{"formula": "HgZn2S2Te", "sg": "Imm2", "xc": "LDA", "remark": "doubtful: it includes the strain energy of another functional's geometry", "formation enthalpy [eV atom⁻¹]": -0.50}
{"formula": "Ho2CrS4", "sg": "Pca21", "xc": "r2SCAN", "formation enthalpy [eV atom⁻¹]": -1.95}
{"formula": "C5H6AuCl2N11", "sg": "P-1", "xc": "r2SCAN+rVV10", "formation enthalpy [eV atom⁻¹]": 0.24}
{"formula": "B-V2O5", "sg": "C2/c", "xc": "r2SCAN+rVV10", "formation enthalpy [eV atom⁻¹]": -2.48, "measured": "V2O5 (Pmmn): formation enthalpy = -1552 kJ/mol (298 K)"}
{"formula": "HgGeSb2", "sg": "I-42d", "xc": "TPSS", "remark": "doubtful: it includes the strain energy of another functional's geometry", "formation enthalpy [eV atom⁻¹]": 0.12}
{"formula": "Fe3Sn", "sg": "Pmmn", "xc": "r2SCAN", "formation enthalpy [eV atom⁻¹]": 0.12}
{"formula": "Pb4MnS5", "sg": "I4", "xc": "r2SCAN+rVV10", "formation enthalpy [eV atom⁻¹]": -0.72}
{"formula": "SnSeS", "sg": "Pmn21", "xc": "r2SCAN+rVV10", "formation enthalpy [eV atom⁻¹]": -0.47}
{"formula": "K3Pr2HoTe6", "sg": "C2/m", "xc": "r2SCAN+rVV10", "formation enthalpy [eV atom⁻¹]": -1.66}
{"formula": "Ca2MnGa3", "sg": "Cmcm", "xc": "r2SCAN", "formation enthalpy [eV atom⁻¹]": -0.44}
{"formula": "Hg2In4Sn3", "sg": "I4/mmm", "xc": "r2SCAN", "formation enthalpy [eV atom⁻¹]": 0.10}
{"formula": "La4Ag2In5", "sg": "P2/m", "xc": "r2SCAN", "formation enthalpy [eV atom⁻¹]": -0.50}
{"formula": "RaMgBiH", "sg": "P3m1", "xc": "SCAN+rVV10", "formation enthalpy [eV atom⁻¹]": -0.71}
{"formula": "YNi3Al9", "sg": "R32", "xc": "r2SCAN", "formation enthalpy [eV atom⁻¹]": -0.55, "measured": "formation enthalpy = -611 kJ/mol (high-temperature direct synthesis calorimetry)"}
{"formula": "Ta2TiSiC4", "sg": "P3m1", "xc": "RPA@r2SCAN", "formation enthalpy [eV atom⁻¹]": -0.05}
{"formula": "Ca3PbCl8", "sg": "R-3m", "xc": "r2SCAN+rVV10", "formation enthalpy [eV atom⁻¹]": -2.43}
{"formula": "Pb2HgSe2Te", "sg": "P-3m1", "xc": "LDA", "formation enthalpy [eV atom⁻¹]": -0.31}
{"formula": "Ta3Re2CoSi3", "sg": "P-62m", "xc": "r2SCAN", "formation enthalpy [eV atom⁻¹]": -0.52}
{"formula": "Au2GeSb", "sg": "R3m", "xc": "PBEsol", "formation enthalpy [eV atom⁻¹]": 0.02}
{"formula": "LaY2Mg6", "sg": "P6/mmm", "xc": "r2SCAN", "formation enthalpy [eV atom⁻¹]": -0.09}
{"formula": "Sr4SbAs", "sg": "Cmcm", "xc": "HSE06", "formation enthalpy [eV atom⁻¹]": -0.96}
{"formula": "Ba3CaZn2", "sg": "P4/mmm", "xc": "r2SCAN", "formation enthalpy [eV atom⁻¹]": -0.11}
{"formula": "VNi6Ge", "sg": "P4/mmm", "xc": "r2SCAN", "formation enthalpy [eV atom⁻¹]": -0.22}
{"formula": "HgSnAs2", "sg": "I-42d", "xc": "r2SCAN+rVV10", "formation enthalpy [eV atom⁻¹]": -0.04}